Ionization energy
- sulfur: 10.36 eV
- actinium: 5.38 eV